With HSE06, we obtain for a Te vacancy in ordered ZnTe0.5Se0.5 [Cm] (2a position with (x, y, z) = (0.68, 0, 0.54)) (remark: further charges may be stable) a transition level above valence band (+2/0) of 1.03 eV, a transition level below conduction band (+2/0) of 1.07 eV, a transition level above valence band (0/-2) of 1.79 eV and a transition level below conduction band (0/-2) of 0.31 eV.
With HSE06 + spin-orbit coupling, we obtain for the GaN/In0.25Al0.75N heterojunction grown on ZnO(0001) a theoretical first layer's gap of 3.04 eV and a theoretical second layer's gap of 3.56 eV.
Calculations on Y3IrPd2In3 [P-62m] with r2SCAN yield a reflectance (450 nm) of 49 %, a reflectance (550 nm) of 45 %, a reflectance (633 nm) of 47 % and a reflectance (650 nm) of 48 %.
Calculations on CuCd2GaTe4 [I-42m] with HSE06 yield a theoretical band gap of 1.29 eV.
With r2SCAN, we obtain for the 4H-SiC(000-1)/Au5Sn interface an interface energy of 1.20 J/m².
Calculations on Gd3Ni13B2 [P6/mmm] with r2SCAN yield a nearest neighbours (Ni–B) of 2.03 Å, a nearest neighbours (Ni–Ni) of 2.41 Å, a nearest neighbours (Gd–B) of 2.85 Å and a nearest neighbours (Gd–Ni) of 2.85 Å.
With r²SCAN with HSE06 band edges, we obtain for the Si(110)/Cr3Si interface, with interfacial C (remark: this method failed its lab check) an electron barrier of 0.55 eV and a hole barrier of 0.57 eV.
With r2SCAN, we obtain for Si substituting for Al next to Si substituting for Al in alpha-Al2O3 [R-3c] a transition level above valence band (+2/-2) of 5.66 eV.
Calculations on LiAgSc2Se4 [P2/m] with r²SCAN + spin-orbit coupling yield a valence spin splitting of 0.00 meV, a valence spin splitting coefficient α of 0.00 eV Å, a conduction spin splitting of 0.00 meV and a conduction spin splitting coefficient α of 0.00 eV Å.
With r2SCAN, we obtain for Rb3CoAg2H9 [R-3m] a net magnetic moment of 0.06 μB/atom.
Calculations on SrLa2Ag3 [P4/mmm] with r2SCAN yield an elastic constant (C11) of 64.9 GPa, an elastic constant (C12) of 34.3 GPa, an elastic constant (C13) of 33.5 GPa, an elastic constant (C33) of 68.3 GPa, an elastic constant (C44) of 19.2 GPa and an elastic constant (C66) of 22.2 GPa.
Calculations on PdSiS3 [C2/m] with r²SCAN+rVV10 yield a density of 3.696 g/cm³, a mean distance to the nearest neighbour of 2.179 Å, a lattice constant a of 14.01 Å, a lattice constant b of 3.403 Å, a lattice constant c of 9.082 Å and a β of the conventional cell of 106.8 °.
Calculations on ZrAg9 [C2/m] with r2SCAN yield a states at the Fermi level per eV per atom of its element (Zr 4d) of 1.54 and a states at the Fermi level per eV per atom of its element (Ag 4d) of 0.050.
Calculations on BaCaMnS3 [Cmcm] with r²SCAN+rVV10 (remark: elastically unstable) yield an elastic constant (C11) of 97.1 GPa, an elastic constant (C12) of 36.1 GPa, an elastic constant (C13) of 21.4 GPa, an elastic constant (C22) of 76.5 GPa, an elastic constant (C23) of 18.6 GPa and an elastic constant (C33) of 73.1 GPa.
With SevenNet-0 (machine-learned potential), we obtain for ScTiCo4 [F-43m] a bulk modulus of 162 GPa.
With r2SCAN, we obtain for YFe2GeC [Cmcm] a formation energy of -0.38 eV/atom.
Calculations on KHgI3 [Pna2_1] with HSE06 yield a theoretical least direct gap of 2.88 eV.
Calculations on BaSrZrNbO6 [F-43m] with r2SCAN yield a states at the Fermi level per eV per atom of its element (Ba 5d) of 0.062, a states at the Fermi level per eV per atom of its element (Sr 4d) of 0.054, a states at the Fermi level per eV per atom of its element (Zr 4d) of 0.59, a states at the Fermi level per eV per atom of its element (Nb 4d) of 1.26 and a states at the Fermi level per eV per atom of its element (O 2p) of 0.034.
Calculations on Ba7SrAu3 [Cm] with r²SCAN+rVV10 yield a net magnetic moment of 0.05 μB/atom.
With HSE06, we obtain for Al4BAs5 [I-4m2] a theoretical smallest direct gap of 1.654 eV and a hole mass (harmonic mean over directions) of 0.269 m_e.
With HSE06, we obtain for interstitial Li in amorphous Al3NO3 (mean value for the sites sampled) (remark: this method failed its lab check in oxides; a learned potential made the glass; often metastable; the carrier often lies away from the defect) a transition level above valence band (+1/0) of 4.55 eV and a transition level below conduction band (+1/0) of 0.02 eV.
Calculations on LaAgIn [P-6m2] with r2SCAN yield a width of hyperbolic range of 0.00 eV and a mean interband ε2 from 800 to 2500 nm of 25.
Calculations on LaAuAl [P-6m2] with r2SCAN yield an electrons per atom (filled shells, Al 3p) of 2.3 and a band centre from the Fermi level (filled shells, Al 3p) of -2.02 eV.
With HSE06 + spin-orbit coupling, we obtain for Ge7Si9 [P1] a undoped Seebeck coefficient (best conducting, 600 K) of -8 μV/K, a undoped Seebeck coefficient (best conducting, 900 K) of 16 μV/K, a undoped Seebeck coefficient (second, 600 K) of -14 μV/K, a undoped Seebeck coefficient (second, 900 K) of 21 μV/K, a undoped Seebeck coefficient (third, 600 K) of 38 μV/K and a undoped Seebeck coefficient (third, 900 K) of 31 μV/K.
With r2SCAN, we obtain for Rh2HfIn [P4/mmm] a field gradient Vzz (Rh) of -2.72 ×10²¹ V/m², a field gradient's asymmetry (Rh) of 0.00, a field gradient Vzz (Hf) of 6.15 ×10²¹ V/m², a field gradient's asymmetry (Hf) of 0.00, a quadrupole coupling size (Hf) of 501 MHz and a highest NQR line (Hf) of 107 MHz.
Calculations on C5H5NO3SZn [P2_1/c] with r²SCAN+rVV10 yield a theoretical band gap of 2.97 eV.
Calculations on Si on As's site in CaHAsO4·H2O [Pbcn] with r²SCAN+rVV10 with HSE06 band edges (remark: further charges may be stable) yield a zero phonon line (electron capture at charge 0) of 4.72 eV, a relaxation energy (electron capture at charge 0) of 1.36 eV, a mean phonon energy (electron capture at charge 0) of 87 meV, a lower bound on the Huang Rhys factor (electron capture at charge 0) of 15.7, a classical barrier to nonradiative capture (electron capture at charge 0) of 2.09 eV and an emission peak if radiative (electron capture at charge 0) of 3.37 eV.
With PBEsol, we obtain for HfTiIr2Pt4 [I4/mmm] a volume of 15.0 Å³/atom.
With r2SCAN, we obtain for CdIn2S4 [P-42m] a lowest optical phonon at the zone centre (negative if imaginary) of 60.12 cm⁻¹, a mean electronic relative permittivity of 5.381 and a long-wavelength refractive index (mean over directions) of 2.320. In the lab, CdIn2S4 (Fd-3m) shows a refractive index of 2.55. In the lab, CdIn2S4 (Fd-3m) shows an electronic permittivity of 6.5.
With r2SCAN, we obtain for Ca2MnN3 [C2/c] a highest phonon frequency of 961 cm-1, a highest longitudinal phonon frequency at gamma of 961 cm-1, a mean phonon frequency of 352 cm-1, a Debye temperature of the mean phonon frequency of 675 K, a widest phonon gap of 170 cm-1 and a zero point energy of 65.4 meV/atom.
With r²SCAN+rVV10, we obtain for BiAsS3 [Pnma] (remark: has imaginary modes; without LO-TO splitting) a highest zone-center phonon frequency of 366 cm-1.
With r2SCAN, we obtain for RbNaMgP2O7 [Pna21] a hole mass (along b) of 1.4 m_e.